Simulation summary

With r2SCAN+U, we obtain for Zn₂Mn(PO₄)₂ (space group P2₁/c, No. 14) a shear modulus of elasticity of 29.9 GPa, an elastic modulus of 79.5 GPa, a Poisson's ratio (μ) of 0.33, a density ρ of 3.79 g/cm3, a bulk modulus (K) of 71.8 GPa and a universal anisotropy index A^U of 0.82.

Calculations on MgGeS₂ (space group R3̄m, No. 166) with r²SCAN yield a lowest ω_opt(Γ) (< 0 if imaginary) of -32.71 1/cm.

Calculations on InGa₅NPSb₄ (space group Pmm2, No. 25) with optB88-vdW yield a theoretical bandgap of 0.0 eV.

Calculations on NdRhSi₃ (space group I4mm, No. 107) with mBEEF yield a theoretical bandgap of 0.0 eV.

With HSE, we obtain for TlGaCr₂O₈ (space group P3̄m1, No. 164) a theoretical bandgap of 3.9 eV.

With r2SCAN+SOC, we obtain for holes in HgP2 (space group P63/mmc) (remark: The undoped crystal's own electrons and holes change the coefficient by 10 μV/K or more up to 10¹⁹ per cm³ at 600 K and up to 10²⁰ at 900 K, and the second set's often at heavier doping and lower temperature too. Those values, of which some even have their sign reversed, hang on the gap, and on giving electrons and holes the same relaxation time. r2SCAN usually makes a gap too narrow. HSE06 gives these bands a gap of 0.27 eV) a largest ratio of power factor to scattering time at 300 K of 61 ×10¹⁰ W/(m K² s), a largest ratio of power factor to scattering time at 600 K of 140 ×10¹⁰ W/(m K² s) and a largest ratio of power factor to scattering time at 900 K of 210 ×10¹⁰ W/(m K² s).

With PBE0, we obtain for V_O-N_O in cubic Sc₂O₃ (remark: N_O–v_O(+6) may not be converged) a transition level ε(4+/6+) measured from the VBM of 1.18 eV.

With r²SCAN, we obtain for Hf₂Ni₂Pd (space group P4/mbm, No. 127) an avg. Bader vol. (Hf) of 13.2 Å³, an avg. Bader vol. (Ni) of 15.4 Å³ and an avg. Bader vol. (Pd) of 20.2 Å³.

Calculations on the point defect Agᵢ in alpha-AgI₃O₈ with r2SCAN with HSE06 band edges yield a transition level ε(1-/1+) measured from the VBM of 2.06 eV and a transition level ε(1-/1+) measured down from the CBM of 1.67 eV.

Calculations on the point defect Mg_In in glassy In₀.₄O₀.₆ with HSE (remark: this method missed its lab check; a learned potential made the glass; often inside a band) yield a site-to-site standard deviation of the vertical transition level (0 → -1) relative to the valence band maximum of 0.39 eV.

Calculations on Ca₃YAu₄ (space group Im3̄m, No. 229) with r²SCAN yield an absorption cross section per unit volume of a small sphere in water from 400 to 700 nm of 36 μm²/μm³ and an absorption cross section per unit volume of a small sphere in water from 700 to 1350 nm of 5.5 μm²/μm³.

Calculations on a (100)-oriented slab of CaMn₂NP (with a thickness of about 7 Å, orientation given in the ordered crystal's own axes) with HSE12s (remark: doubtful: this k-mesh is coarse for a metal) yield a workfunction of 3.4 eV.

With r²SCAN, we obtain for Crᵢ-Zn_Si in Si a transition level ε(0/1+) measured from the VBM of 0.29 eV and a transition level ε(1-/0) measured from the VBM of 0.66 eV.

Calculations on valence-band holes in ordered Ba₀.₂Ca₀.₈Te (space group C2/m, No. 12) with r2SCAN+SOC yield a thermopower at 900 K for a doping level of 1e+19 cm⁻³ of 407 μV/K, a thermopower at 900 K for a doping level of 1e+20 cm⁻³ of 217 μV/K and a thermopower at 900 K for a doping level of 1e+21 cm⁻³ of 68 μV/K.

With r2SCAN shifted to the HSE06 gap, we obtain for LaTaON₂ (space group Pmc2₁, No. 26) a n(0) of 2.79, an ion-clamped dielectric constant of 7.77, an optical constant n at 589 nm of 3.03, a Δn(λ → ∞) of 0.269, a birefringence Δn at 589 nm of 0.416 and a photon energy hν at the 1 per micron onset of direct absorption of 2.60 eV.

Calculations on Mn₂Pt₈P (space group P4/mmm, No. 123) with r²SCAN yield an avg. Bader vol. (Mn) of 9.7 Å³, an avg. Bader vol. (Pt) of 17.0 Å³ and an avg. Bader vol. (P) of 10.8 Å³.

Calculations on Sr3Cu2Ga2 (space group Pbcm) with r²SCAN yield an EFG tensor eigenvalue V_zz for Cu of 6.93 ×10²¹ V/m², a Cu-site field-gradient asymmetry parameter of 0.14, a Cu NQCC (absolute value) of 36.9 MHz and a highest zero-field quadrupole resonance frequency of the Cu nuclei of 18.5 MHz.

With r²SCAN, we obtain for a (113) slab of TiW₂CoB₃ (space group Cmcm, No. 63) (treated as non-magnetic) a specific surface energy of 3.5 J/m².

With HSE06+SOC, we obtain for valence-band holes in SrGa₄O₇ (space group Pmn2₁, No. 31) a largest ratio of power factor to scattering time at 300 K of 12 ×10¹⁰ W/(m K² s), a largest ratio of power factor to scattering time at 600 K of 14 ×10¹⁰ W/(m K² s) and a largest ratio of power factor to scattering time at 900 K of 15 ×10¹⁰ W/(m K² s).

With r²SCAN, we obtain for PdCu₆Sn (space group P6̄m2, No. 187) an unscreened free-carrier plasma energy ħω_p of 5.87 eV, a minimum unscreened plasma energy over polarizations of 5.52 eV, a lowest volume plasmon energy E_p of 12.11 eV, a −Re(ε)/Im(ε) at a wavelength of 633 nm of 0.99, a solar-weighted absorptance of an optically thick sample of 27 % and a VLT (10 nm film) of 27 %.

With r2SCAN+U, we obtain for Fe₂O(AsO₄) (space group Pnma, No. 62) a compression modulus of 112 GPa.

Calculations on COS (space group R3m, No. 160) with r2SCAN+rVV10 (remark: without LO-TO splitting) yield a highest Γ-point phonon frequency of 2046 1/cm. As measured, COS (R3m) has a highest zone-centre phonon of 2004 cm⁻¹ (film, 65 K, infrared transmission at normal incidence).

Calculations on the (100) surface of Ta2PtSe7 (space group C2/m) (ending in Se over Se and Se) with r2SCAN+rVV10 yield an outward displacement of the outermost Se atoms relative to the slab centre of -0.02 angstrom.

Calculations on Y₂MoSiO₈ (space group I4̄, No. 82) with HSE yield an ion-clamped dielectric constant of 4.04, a refractive index n of 2.01, a linear birefringence of 0.076, a reflectance in the transparent region below the gap of 0.113 and a clamped-ion polarisability of 16.7 Å³ per formula unit.

Calculations on ZnIn₂Ga₆ (space group P2/m, No. 10) with r²SCAN yield a (ρλ)_max (worst transport axis) of 10.5 ×10⁻¹⁶ Ω m².

With r²SCAN, we obtain for Ta6RhGa (space group Pm-3) a density ρ of 15.31 g/cm3, an E_compound − E_competing phases of 48 meV atom⁻¹, an E_coh per atom of 7.25 eV atom⁻¹ and a total density of states (TDOS) at E_F of 0.86 per eV per atom.

With r²SCAN, we obtain for B-Ta₂O₅ (space group C2/c, No. 15) (evaluated at temperature T = 600 K) a median mean free path of heat-carrying phonons of 16 nm, a median group speed of heat-conducting phonon modes of 2.6 km/s and a τ_median of heat-conducting phonons of 6.0 ps.

Calculations on Ag₂CuPO₄ (space group P1, No. 1) with r2SCAN+SOC (remark: The undoped crystal's own electrons and holes change the coefficient by 10 μV/K or more up to 10¹⁹ per cm³ at 600 K and up to 10²⁰ at 900 K, and the second set's often at heavier doping and lower temperature too. Those values, of which some even have their sign reversed, hang on the gap, and on giving electrons and holes the same relaxation time. r2SCAN usually makes a gap too narrow. HSE06 gives these bands a gap of 1.60 eV) yield an undoped Seebeck coefficient at 600 K of -372 μV/K and an undoped Seebeck coefficient at 900 K of -289 μV/K.

With r²SCAN, we obtain for the point defect Te_Tl⁰ in TlAsTe₂ (space group R3m, No. 160) (28-atom supercell, elemental reference states) a defect formation enthalpy ΔH_f of 1.1 eV.

With DSH, we obtain for ordered MgS₀.₂₅Se₀.₇₅ (space group Pm3̄m, No. 221) ([110] axis strained uniaxially by -0.8%) a theoretical direct band gap of 3.056 eV.

Calculations on BaAg₂GaS₄ (space group I222, No. 23) with r²SCAN yield an EFG tensor eigenvalue V_zz for Ga of 0.59 ×10²¹ V/m², a Ga-site field-gradient asymmetry parameter of 0.61, a Ga NQCC (absolute value) of 2.43 MHz, a highest zero-field quadrupole resonance frequency of the Ga nuclei of 1.29 MHz, an EFG tensor eigenvalue V_zz for S of -11.3 ×10²¹ V/m² and a S-site field-gradient asymmetry parameter of 0.24.

With r²SCAN, we obtain for BiInO₃ (space group Pnma, No. 62) an energy above hull (E_hull) of 36 meV atom⁻¹, an E_coh per atom of 4.17 eV atom⁻¹, a density ρ of 8.99 g/cm3 and a heat of formation with spin-orbit effects included of -1.437 eV atom⁻¹.